DFT results

Cu$_{6}$S$_{8}$TaV [P$\bar{4}$m2]
functional: PBEsol
volume: 19.4 Å^3/atom

Fe$_{5}$Ga$_{6}$Pd [Immm]
functional: r²SCAN
volume: 13.2 Å^3/atom

MgN$_{4}$Na$_{4}$W [I222]
functional: HSE06
volume: 14.8 Å^3/atom

Ge$_{7}$Zr$_{10}$ [P$\bar{3}$1m]
functional: r²SCAN
volume: 19.6 Å^3/atom

CaCo$_{4}$P$_{4}$Sr [P4/mmm]
functional: r²SCAN
volume: 15.4 Å^3/atom

AgAu$_{2}$BaZn [I$\bar{4}$m2]
functional: r²SCAN
volume: 23.7 Å^3/atom

O$_{2}$Sr [I4/mmm]
functional: r²SCAN
volume: 14.0 Å^3/atom
measured: volume 13.76 Å³/atom (diffraction)

perovskite GdO$_{3}$Sc
functional: LDA
volume: 11.9 Å^3/atom
measured: volume 12.47 Å³/atom (diffraction)

stannite-type CdCu$_{2}$SnTe$_{4}$, -0.8% axial strain in the [001] direction
functional: r²SCAN
volume: 30.2 Å^3/atom

L10 FeNi [P4/mmm]
functional: GAM
remark: not the ground state
volume: 11.7 Å^3/atom
measured: volume 11.49 Å³/atom (diffraction)

P$_{3}$SY$_{4}$ [I4/mmm]
functional: r²SCAN
volume: 22.4 Å^3/atom

AgBa$_{2}$IrS$_{4}$ [Amm2], 2/2 superlattice
functional: r²SCAN
volume: 26.0 Å^3/atom

CoPd$_{5}$Si$_{3}$ [Amm2]
functional: PBEsol
volume: 13.4 Å^3/atom

CuFeS2 [I-42d]
functional: LDA
volume: 15.9 Å^3/atom
measured: volume 18.22 Å³/atom (diffraction)

CaLaPdCu [F-43m]
functional: HSE06
volume: 23.8 Å^3/atom

RhIr [C2/m]
functional: r²SCAN
volume: 14.0 Å^3/atom

C$_{2}$H$_{6}$Cl$_{5}$TaTe [Cmc2$_{1}$], under an applied pressure of 1 GPa
functional: HSE06+D3(BJ)
volume: 16.1 Å^3/atom
measured: C2H6Cl5TaTe (Cmc21) at ambient pressure: volume 17.25 Å³/atom (100 K, diffraction)

Ni$_{9}$Sr [P$\bar{6}$]
functional: r²SCAN
volume: 14.8 Å^3/atom

LaMnO$_{6}$Po [C2/c]
functional: r2SCAN+U
volume: 14.3 Å^3/atom

Rb3Sm2HoTe6 [C2/m]
functional: r2SCAN+rVV10
volume: 37.4 Å^3/atom

CaIr$_{2}$Ti [P4/mmm]
functional: PBEsol
volume: 16.7 Å^3/atom

CdHg$_{3}$MgS$_{5}$ [R3m], biaxial ε$_{∥}$ = -1.5%, (10$\bar{1}$0) plane
functional: BEEF-vdW
volume: 26.2 Å^3/atom

GeNiPd [P4/nmm], +1% axial strain in the [110] direction
functional: r²SCAN
volume: 13.6 Å^3/atom

Zr5C2N3 [P-6m2]
functional: r²SCAN
volume: 12.8 Å^3/atom